Calculations on CsVOF3 [Pbam] with r2SCAN+U shifted to the HSE06 gap yield a refractive index at 589 nm (along a) of 1.73, a refractive index at 589 nm (along b) of 1.61 and a refractive index at 589 nm (along c) of 1.54.

With r2SCAN shifted to the HSE06 gap with spin–orbit coupling, we obtain for Rb5AgPoO2 [P4/mmm] a refractive index at 589 nm (across c) of 2.00 and a refractive index at 589 nm (along c) of 2.15.

Calculations on K2NaTiF6 [Immm] with r2SCAN+U shifted to the HSE06 gap yield a refractive index at 589 nm (along a) of 1.45, a refractive index at 589 nm (along b) of 1.45 and a refractive index at 589 nm (along c) of 1.44. Measurements on K2NaTiF6 (Fm-3m) find a refractive index of 1.408 (powder, at 589 nm, optical microscopy).

With r2SCAN+rVV10 shifted to the HSE06 gap, we obtain for AuSbTe [C2/c] a refractive index at 589 nm (nearly perpendicular to the ab plane) of 4.46, a refractive index at 589 nm (at 6° from a) of 4.11 and a refractive index at 589 nm (along b) of 4.57.

Calculations on Ca2PdO4 [Pbam] with r2SCAN shifted to the HSE06 gap yield a refractive index at 589 nm (along a) of 2.34, a refractive index at 589 nm (along b) of 2.36 and a refractive index at 589 nm (along c) of 2.58.

With r2SCAN shifted to the HSE06 gap, we obtain for Cd(SH)Cl [Pmn21] a refractive index at 589 nm (along a) of 2.09, a refractive index at 589 nm (along b) of 2.07 and a refractive index at 589 nm (along c) of 2.09.

With r2SCAN shifted to the HSE06 gap, we obtain for Pb3TiO5 [P21] a refractive index at 589 nm (at 24° from c) of 2.27, a refractive index at 589 nm (at 27° from a) of 2.35 and a refractive index at 589 nm (along b) of 2.35.

Calculations on LiCa2HgF8 [P-1] with r2SCAN shifted to the HSE06 gap yield a refractive index at 589 nm (at 25° from c) of 1.53, a refractive index at 589 nm (at 25° from a) of 1.75 and a refractive index at 589 nm (at 33° from b) of 2.27.

With r2SCAN+rVV10 shifted to the HSE06 gap, we obtain for C10H8N6O4Tl2 [P21/c] a refractive index at 589 nm (at 33° from a) of 1.71, a refractive index at 589 nm (at 21° from c) of 2.01 and a refractive index at 589 nm (along b) of 2.04.

Calculations on CsInBrCl [R3m] with r2SCAN+rVV10 shifted to the HSE06 gap yield a refractive index at 589 nm (across c) of 1.96 and a refractive index at 589 nm (along c) of 2.00.

Calculations on K2CdFeCl6 [P-1] with r2SCAN+U+rVV10 shifted to the HSE06 gap yield a refractive index at 589 nm (nearly perpendicular to the ab plane) of 1.82, a refractive index at 589 nm (at 24° from b) of 1.82 and a refractive index at 589 nm (at 24° from a) of 1.83.

With r2SCAN shifted to the HSE06 gap, we obtain for K4Mo2O6S2·3H2O [C2/c] a refractive index at 589 nm (perpendicular to the ab plane) of 1.76, a refractive index at 589 nm (along a) of 1.86 and a refractive index at 589 nm (along b) of 1.89.

With r2SCAN shifted to the HSE06 gap, we obtain for Li2NdTmSe4 [P2/m] a refractive index at 589 nm (nearly perpendicular to the bc plane) of 2.57, a refractive index at 589 nm (along b) of 2.72 and a refractive index at 589 nm (at 3° from c) of 2.74.

With r2SCAN+rVV10 shifted to the HSE06 gap, we obtain for Tl2SmHoS4 [P2/m] a refractive index at 589 nm (along b) of 2.74, a refractive index at 589 nm (along a) of 2.74 and a refractive index at 589 nm (perpendicular to the ab plane) of 2.82.

Calculations on C13H10BrN5O8 [P1] with r2SCAN+rVV10 shifted to the HSE06 gap yield a refractive index at 589 nm (at 49° from a) of 1.54, a refractive index at 589 nm (at 35° from b) of 2.15 and a refractive index at 589 nm (at 47° from c) of 2.32.

Calculations on SrC2 [Immm] with r2SCAN shifted to the HSE06 gap yield a refractive index at 589 nm (along a) of 1.80, a refractive index at 589 nm (along b) of 2.12 and a refractive index at 589 nm (along c) of 1.81.

Calculations on KAgTeBr6 [P312] with r2SCAN shifted to the HSE06 gap with spin–orbit coupling yield a refractive index at 589 nm (across c) of 2.37 and a refractive index at 589 nm (along c) of 2.26.

Calculations on ZnSnO2 [C2/m] with r2SCAN shifted to the HSE06 gap yield a refractive index at 589 nm (at 5° from a) of 2.48, a refractive index at 589 nm (at 3° from b) of 2.65 and a refractive index at 589 nm (nearly perpendicular to the ab plane) of 2.65.

Calculations on CsLi2AcBi2 [P-3m1] with r2SCAN+rVV10 shifted to the HSE06 gap yield a refractive index at 589 nm (across c) of 4.66 and a refractive index at 589 nm (along c) of 3.13.

With r2SCAN shifted to the HSE06 gap, we obtain for Zn3(PO4)2 [P-1] a refractive index at 589 nm (at 27° from c) of 1.69, a refractive index at 589 nm (at 33° from b) of 1.72 and a refractive index at 589 nm (at 59° from b) of 1.73.

With r2SCAN+U shifted to the HSE06 gap, we obtain for W2O2(PO4)(P2O7) [P-1] a refractive index at 589 nm (at 14° from a) of 1.84, a refractive index at 589 nm (at 16° from c) of 1.90 and a refractive index at 589 nm (nearly perpendicular to the ac plane) of 1.95.

With r2SCAN+U shifted to the HSE06 gap, we obtain for LaTi6O12 [Cm] a refractive index at 589 nm (along b) of 1.69, a refractive index at 589 nm (along a) of 1.65 and a refractive index at 589 nm (perpendicular to the ab plane) of 2.23.

With r2SCAN shifted to the HSE06 gap, we obtain for Ge3O4 [P42/mbc] a refractive index at 589 nm (across c) of 2.21 and a refractive index at 589 nm (along c) of 2.27.

Calculations on CaFe2(SeO3)4 [P1] with r2SCAN+U shifted to the HSE06 gap yield a refractive index at 589 nm (at 26° from b) of 1.93, a refractive index at 589 nm (at 13° from c) of 2.05 and a refractive index at 589 nm (at 14° from a) of 2.10.